GaNi2Sc2Si (C2/m, monoclinic) by PBEsol+DMFT -> electronic heat capacity coefficient γ 12.138 mJ/(mol K²)
Ti2Co (I4/mmm) by PBEsol+DMFT -> electronic heat capacity coefficient γ 10.080 mJ/(mol K²); vs experiment: Ti2Co (Fd-3m): Sommerfeld coefficient 5.85 mJ/(mol K²) (by heat capacity, on a single crystal)
(100)-oriented ThCr2Si2-type Fe2ErGe2 surface, film 5.9 angstroms in thickness by PBEsol+DMFT -> electronic heat capacity coefficient γ 57.90 mJ/(mol K²)
InNiBa (P63/mmc, hexagonal) by PBEsol+DMFT -> electronic heat capacity coefficient γ 6.702 mJ/(mol K²)